Pd2AgF11 [Ibam] was studied in r²SCAN+rVV10, where its a-axis hole effective mass equals 8.3 mₑ, its b-axis hole effective mass equals 9.7 mₑ and its m*_h,∥c equals 17 mₑ.
P-type transport in beta-silicon nitride [P63/m] was studied in r²SCAN + spin-orbit coupling, where its thermopower at 600 K for a doping level of 1e+18 cm⁻³ equals 661 uV/K, its thermopower at 600 K for a doping level of 1e+19 cm⁻³ equals 463 uV/K, its thermopower at 600 K for a doping level of 1e+20 cm⁻³ equals 269 uV/K and its thermopower at 600 K for a doping level of 1e+21 cm⁻³ equals 114 uV/K.
BaIrIn2 [Cmcm] was studied in r2SCAN, where its L* value equals 75, its CIELAB a* equals 3, its b* value equals 5 and its metric chroma C*_ab equals 6.
Fe3V2WP6O24 [R3] was studied in r²SCAN+U, where its bulk modulus B_0 equals 142 GPa.
Within r²SCAN+rVV10, Te2Se [Pnnm] is found to have a calculated bandgap energy of 0.31 eV.
Within HSE06, C8H3Cl2FN2 [P21/c] is found to have a calculated bandgap energy of 3.68 eV.
PtRb2P2 [Cmcm] was studied in r²SCAN+rVV10, where its hull distance equals 0.0 meV per atom, its E_coh equals 3.61 eV/atom, its ρ_calc equals 5.05 g/cc and its formation energy with SOC equals -0.617 eV/atom.
NiGeS3 [P-31m] (on the lattice of SnGeS3) was studied in vdW-DF (remark: doubtful), where its near-Fermi-level density of states (DOS, window half-width ≈ 0.2 eV) equals 0.828 states/eV per atom.
Within HSE06, 1T-PdSe2 [P-3m1] (+2% uniaxial strain along [0001], other dimensions held) (remark: without LO-TO splitting) is found to have a highest phonon wavenumber at q = 0 (without LO–TO splitting) of 249 1/cm. In experiments on unstrained PdSe2 (orthorhombic puckered pentagonal layered, Pbca), the highest zone-centre phonon is 271.5 cm⁻¹ (300 K, Raman).
KB21H18 [C2] was studied in r2SCAN, where its hull distance equals 0.0 meV per atom, its E_coh equals 4.52 eV/atom and its ρ_calc equals 1.25 g/cc.
Ca2Al2O5 [Fmmm] was studied in r2SCAN, where its bulk modulus B_0 equals 147 GPa.
CaSiAs2S6 [P1] was studied in r2SCAN, where its ρ_calc equals 2.65 g/cc, its ΔE vs. competing phases equals 44 meV per atom and its E_coh equals 3.80 eV/atom.
Within r2SCAN, Ga3ZnON3 [P1] is found to have a C24 of -0.7 GPa, a C25 of -0.1 GPa, a C26 of -0.6 GPa, a C34 of -1.6 GPa, a C35 of -0.3 GPa and a C36 of -0.4 GPa.
Within r2SCAN, TaYON2 [P1] is found to have an atomic volume of 12.4 Å3/atom.
C5H9AuBr3N [Pnma] was studied in r²SCAN+rVV10, where its atomic volume equals 14.0 Å3/atom. In experiments on it, the volume is 14.95 Å³/atom (143 K, diffraction).
Within r²SCAN+rVV10 with HSE06 band edges, Pm-3m Sr3BiN(110) on top of P-4m2 InGaSb2(100) [zincblende (110)] is found to have a conduction band discontinuity ΔE_c (positive if higher in Sr3BiN) of 0.475 eV.
ScTi2V [P4/mmm] was studied in r2SCAN, where its Bader volume averaged over Sc sites equals 14.9 Å³, its Bader volume averaged over Ti sites equals 19.5 Å³ and its Bader volume averaged over V sites equals 20.8 Å³.
Within r²SCAN+rVV10, BaP3 [P21/c] (at 600 K) is found to have a median mean free path (MFP) of heat-conducting phonons of 13 nm, a κ-weighted median phonon speed of 2.2 km/s and a median τ_ph (heat carriers) of 5.0 ps.
Within HSE06, KLi2AsS4 [I-42m] is found to have a calculated bandgap energy of 2.96 eV.
BaRhZnGa2 [P4/mmm] was studied in r2SCAN, where its shear elastic modulus equals 40.3 GPa, its Young's modulus equals 102 GPa, its Poisson's ratio ν equals 0.27, its ρ_calc equals 6.53 g/cc, its bulk modulus (K) equals 74.1 GPa and its A_U equals 2.1.
NS2O [P-1] (at 2 GPa) was studied in PET-OMAD-S+D3(BJ) (machine-learned potential), where its lowest optical phonon frequency at Γ (imaginary shown as negative) equals 50.02 1/cm.
The (100) surface of TiNiSi-type LaPtSn [Pnma] (ending in La over Sn) was studied in r2SCAN, where its direction-averaged surface stress (tensile positive) equals 1.2 N/m.
AlGeVO5 [Pnma] was studied in r2SCAN, where its ρ_calc equals 4.05 g/cc, its ΔE vs. competing phases equals 46 meV per atom and its E_coh equals 5.80 eV/atom.
Within PBEsol, InPdTiZr [P4mm] (remark: doubtful) is found to have an average v_F of 2.782 10⁵ m/s.
Within mBEEF, Al2In2PAs3 [Cmmm] (at 8 GPa) is found to have a near-Fermi-level density of states (DOS, window half-width ≈ 0.2 eV) of 0.400 states/eV per atom.
Pt4La3Ge2 [C2/m] was studied in r2SCAN, where its DOS at E_F with SOC equals 0.57 per eV per atom.
Within r2SCAN, Al2Au4MgSr [R-3m] is found to have an ε_2^inter(3 eV) of 7.8 and an ε_2^inter(5 eV) of 4.1.
Within r2SCAN, ordered Hf0.5Zr0.5O2 [Cmmm] is found to have a phonon cut-off frequency ν_max of 789 1/cm, a mean vibrational frequency of 350 1/cm, a Debye temperature θ_D from the average phonon frequency of 672 K, a ZPE of 65.2 meV per atom and a c_v at 298 K of 0.346 J g⁻¹ K⁻¹.
Within r²SCAN+rVV10, C6H6N2O2S [P21/c] is found to have a hull distance of 224 meV per atom, an E_coh of 4.88 eV/atom and a ρ_calc of 1.66 g/cc.
Ga2MgSe2S2 [R-3m] was studied in r²SCAN+rVV10, where its m*_DOS (electrons) equals 0.18 mₑ, its effective density of states for electrons at T = 300 K equals 2e+18 per cm³, its energy difference between the first and second conduction bands equals 0.61 eV, its hole eff. mass equals 2.6 mₑ, its valence-band density-of-states effective mass equals 6.3 mₑ and its N_v at 300 K equals 3.9e+20 per cm³.
Within r2SCAN, Pt8Fe2Mo [C2/m] is found to have an abs(m_spin) on Fe (SOC) of 3.44 Bohr magnetons and a total spin magnetic moment with spin-orbit coupling of 8.09 μB per formula unit.
Within r²SCAN+rVV10, C10H14CdN8O2 [P-1] is found to have a hull distance of 215 meV per atom, an E_coh of 4.57 eV/atom and a ρ_calc of 1.85 g/cc.